MgGeF6 in R-3, (01-12) surface, ending in F over 2 F, from the bulk band edges by HSE → VBM depth below vacuum 12.37 eV
Mn₂Nb Laves phase by r²SCAN → chroma 4, color coordinate L* 81, red–green coordinate a* 0.00, b* 4, minimum principal-axis plasma energy ħω_p,min 1.39 eV, principal plasma energy ratio ħω_p,mid/ħω_p,max 0.97
CaO₂H₂-II by r²SCAN → principal component of the electric field gradient at the calcium site -1.90 ×10²¹ V/m², asymmetry parameter of the electric field gradient at Ca 0.71, abs(C_Q) for Ca 1.87 MHz, highest NQR transition frequency for Ca 0.380 MHz; vs expt.: CaO2H2 (P-3m1): quadrupole coupling 2.56 MHz (for Ca, for ⁴³Ca, by solid-state nuclear magnetic resonance, on a powder)
PaSmSr₂O₆ in P2₁/c, #14 by r²SCAN shifted to the HSE06 gap → refractive index at 589 nm nearly normal to the ab plane 1.91, index of refraction along b at a wavelength of 589 nm 1.93, real part of the refractive index at 589 nm with the electric field 7° off the a axis 1.93
GaOBr in Pca2₁, #29 by HSE06+D3 → computed bandgap 3.33 eV
BiInTe2 in R3m, In vacancy, in the growth that favours it most by r²SCAN+rVV10 with HSE06 band edges (remark: The perfect crystal gains by a distortion that a defect or a carrier set off in another calculation, so it is probably unstable at 0 K, and these numbers are for the undistorted form; Its formation energy is below zero at every Fermi level, so either the crystal takes up this defect in bulk, or a competing phase that would limit it isn't listed) → formation energy (E_F = E_g/2) -0.63 eV
Ba2Sr2PdAu2 in C2/m by r²SCAN → elastic shear modulus 9.8 GPa, Young's modulus E 26.1 GPa, Poisson's coefficient ν 0.34, calculated density 6.18 g/cm3, hydrostatic bulk modulus 26.8 GPa, A_U 0.95
orthorhombic platinum monogermanide (001)/orthorhombic zinc orthostannate (011) [spinel (111)] interface by r²SCAN+rVV10 (remark: this method failed a lab check: work of separation) → separation work 1.87 J m-2
TiLi₂N₂ in P-3m1, #164, +1.2% uniaxial strain parallel to [1-100] by DD-RSH-CAM → computed E_g (direct) 2.946 eV
KCuO in Cmcm by r²SCAN → magnetic moment 0.00 Bohr magnetons per atom
Ca2Cu(Te2O4F2)(TeO3)2 in P-1 by r²SCAN → magnetic moment 0.00 Bohr magnetons per atom
AlAu₂Mg₃ in Ibam, #72 by r²SCAN → N_5d(E_F) of Au in states/(eV·Au atom) 0.052, N_3p(E_F) of Al in states/(eV·Al atom) 0.50